We ran r2SCAN on Ba2FeBiO6(110) (Fm-3m, cubic) (11.7 Å thick layer) (remark: not the ground state) and found that its net magnetization is 0.30 Bohr magnetons per atom.
When Y3AgIn3 (C2/m) is calculated with r2SCAN, the N_4d(E_F) of Y in states/(eV·Y atom) is 0.94, the N_4d(E_F) of Ag in states/(eV·Ag atom) is 0.069, the N_5s(E_F) of In in states/(eV·In atom) is 0.017 and the N_5p(E_F) of In in states/(eV·In atom) is 0.32.
When Mg3Ag12Zn (P4/mmm) is calculated with r2SCAN, the real part of the dielectric constant at a wavelength of 633 nm is -16 and the imaginary part of the dielectric constant at a wavelength of 633 nm is 1.7.
We ran r²SCAN+rVV10 with HSE06 band edges on Fm-3m BaO(100) on Cmc21 SrBi2Ta2O9(100) and found that its valence band offset (film relative to the substrate) is 1.03 eV and its conduction band offset (film relative to the substrate) is 0.52 eV.
We ran r2SCAN on Y2SeS2 (C2/c, monoclinic) and found that its V/N is 27.2 Å³/atom.
When m-LaNbO4 (+1.5% [100]/[010] shear strain) is calculated with r2SCAN, the computed E_g^dir is 4.402 eV. In the lab, unstrained LaNbO4 (monoclinic fergusonite, C2/c) shows a band gap of 4.35 eV (powder, UV-vis diffuse reflectance).
When Sr4Ga2Si5 (P2/m, monoclinic) is calculated with r2SCAN, the average Bader volume per Sr atom is 19.9 Å3, the average Bader volume per Ga atom is 24.9 Å3 and the average Bader volume per Si atom is 29.0 Å3.
When PtCoO2(11−20) (delafossite structure) with a Ce(111) overlayer is calculated with r²SCAN+rVV10 (remark: this method failed its lab check), the W_sep is 4.50 J/m2, the min(W_sep, 2γ_metal) is 2.87 J/m2 and the Young's contact angle is 0 deg.